[HSE] BaSrAgAs (F-43m): onset of strong absorption (10 per μm) = 0.845 eV, reflectance at 589 nm = 32.73 %, refractive index at 589 nm = 1.958, extinction coefficient at 589 nm = 1.701, refractive index at 193 nm = 1.374, extinction coefficient at 193 nm = 1.741
[r²SCAN] Am2O2Cl (P-3m1): permittivity at 633 nm (ε1) = 4.9, permittivity at 633 nm (ε2) = 1.2
[r²SCAN+U] monoclinic bismuth magnesium manganese oxide (Bi2MgMnO6) (#14): nearest neighbours (Mn–O) = 1.91 Å, nearest neighbours (Mg–O) = 2.07 Å, nearest neighbours (Bi–O) = 2.32 Å
[r²SCAN] Heusler Co2ZrSn (Fm-3m), (111) surface, ending in half a plane of Zr over Co: outer atoms move out from slab middle (Zr) = -0.17 Å
[r²SCAN] tetragonal Ge2NTi2Y2 (#139): plasma frequency = 2.75 eV, rms Fermi velocity = 3.13 ×10⁵ m/s, resistivity times mean free path = 21.5 ×10⁻¹⁶ Ω m², lowest plasma frequency = 2.38 eV, highest plasma frequency = 2.92 eV, resistivity times mean free path along best axis = 18.6 ×10⁻¹⁶ Ω m²
[DFT-LDA] tetragonal Cl2Cs3N6Rb (#75): volume = 22.8 Å³ per atom
[r²SCAN with spin–orbit coupling] tetragonal calcium cobalt nitride (CaCoN) (#123): magnetic anisotropy constant = -1.35 MJ/m³, magnetic anisotropy energy = -0.38 meV per magnetic atom
[HSE] trigonal sodium aluminum vanadium oxide (Na3AlV2O8) (#164): calculated band gap = 4.84 eV
[HSE] tetragonal intermetallic BaMn2Bi2 (#139) (remark: not the ground state): largest spin moment on one atom = 4.486 μB [lab value: ordered moment = 3.83 μB (ThCr2Si2-type, single crystal, for Mn, 4 K, single-crystal neutron diffraction)]
[r²SCAN] SrCa5Mg6 (Cmmm): mean Bader basin volume (Sr) = 24.4 Å³, mean Bader basin volume (Ca) = 18.6 Å³, mean Bader basin volume (Mg) = 44.9 Å³
[r²SCAN] CaAu3Si2 (C2/m): field gradient Vzz (Ca) = 0.95 ×10²¹ V/m², field gradient's asymmetry (Ca) = 0.49, quadrupole coupling size (Ca) = 0.938 MHz, highest NQR line (Ca) = 0.196 MHz
[r²SCAN+rVV10] Im-3m Cr(110) on R-3m RbTbSe2(10-14): shortest distance across = 2.57 Å, interface dipole = 1.91 eV